Simulation summary

At the GGA-PBEsol level, CeS in Fm-3m shows a formation energy of -2.1 eV per atom. In the lab, CeS (Fm-3m) shows a formation enthalpy of -459.4 kJ/mol (298 K).
At the r²SCAN level, Ni5AgAu2In16 in I222, No. 23 shows a formation energy of -0.1 eV per atom.
According to SCAN+rVV10, HgGaCl4 in P-1, No. 2 (remark: doubtful: it includes the strain energy of another functional's geometry) has a formation energy of -1.1 eV per atom.
At the GGA-PBEsol level, Be2Zn3Se2Te3 in R3m, No. 160 shows a formation energy of -0.4 eV per atom.
At the HSE level, BaLaSbTe in R3m, No. 160 shows a formation energy of -1.7 eV per atom.
At the r²SCAN level, Rb2BaPu2O7 in I4/mmm, No. 139 shows a formation energy of -2.8 eV per atom.
At the AM05 level, Sc2Mn2CoAl in C2/m, No. 12 (remark: doubtful: it includes the strain energy of another functional's geometry) shows a formation energy of -0.3 eV per atom.
At the r²SCAN level, Sc3NiRh in P21/m shows a formation energy of -0.6 eV per atom.
At the GGA-PBEsol level, ZrRuFeSn in P-43m, No. 215 shows a formation energy of -0.4 eV per atom.
At the r²SCAN level, Ag2Ta3TeS6 in Amm2, No. 38 shows a formation energy of -0.9 eV per atom.
According to N12, InGaAl2O6 in R3m (remark: doubtful: it includes the strain energy of another functional's geometry) has a formation energy of -2.3 eV per atom.
According to r²SCAN+U, La2ZnMnO6 in P2_1/c, No. 14 has a formation energy of -2.9 eV per atom.
According to r²SCAN+rVV10, Li2AgPuCl8 in P-1, No. 2 has a formation energy of -1.7 eV per atom.
At the r²SCAN level, W3Al in Pm-3n shows a formation energy of -0.1 eV per atom.
According to MS0, SnCuGe in F-43m has a formation energy of 0.0 eV per atom.
According to r²SCAN+rVV10, AgCuZnGeTe4 in I-4, No. 82 has a formation energy of -0.2 eV per atom.
At the vdW-DF2 level, clinopyroxene LiCrGe2O6 in P2_1/c, No. 14 shows a formation energy of -2.0 eV per atom.
According to r²SCAN, Zn20Ge2Si18AsN39 in P1, No. 1 has a formation energy of -0.9 eV per atom.
According to HSE, Hf2Mo3Pt in R-3m, No. 166 has a formation energy of -0.3 eV per atom.
At the r²SCAN level, Cu2V2O7 in Fdd2, No. 43 shows a formation energy of -1.9 eV per atom.
According to r²SCAN, Ca3AgGa3Ge2 in P-62m has a formation energy of -0.6 eV per atom.
At the r²SCAN level, a random alloy of Sr0.75Ca0.25WO4 in I41/a shows a formation energy of -2.9 eV per atom.
According to r²SCAN, Tm3AlO6 in Cmc2_1, No. 36 has a formation energy of -3.8 eV per atom.
According to r²SCAN+U, Na4FeO3 in P2_1/c, No. 14 has a formation energy of -1.5 eV per atom. Experiment gives Na4FeO3 (Cc) a formation enthalpy of -1206 kJ/mol (298 K, acid solution calorimetry).
According to r²SCAN, Fr3MoH8 in I-42m, No. 121 has a formation energy of -0.2 eV per atom.
At the PET-OMAD-S (machine-learned potential) level, Ta3Nb5C6Si2 in P3m1, No. 156 shows a formation energy of -0.6 eV per atom.
At the r²SCAN level, Cu2CdSnS2Se2 in Fmm2 shows a formation energy of -0.5 eV per atom.
According to HSE, LiCu4Zn4 in I4/mmm, No. 139 has a formation energy of -0.1 eV per atom.
At the AM05 level, VRh in Pmma, No. 51 (remark: doubtful: it includes the strain energy of another functional's geometry) shows a formation energy of -0.3 eV per atom.
At the r²SCAN+rVV10 level, NaAg2ThCl8 in P2/m shows a formation energy of -1.6 eV per atom.
According to r²SCAN, Y6GeP2Se3 in C2/m, No. 12 has a formation energy of -1.9 eV per atom.
At the optPBE-vdW level, MnFe2Ru in I4/mmm shows a formation energy of 0.1 eV per atom.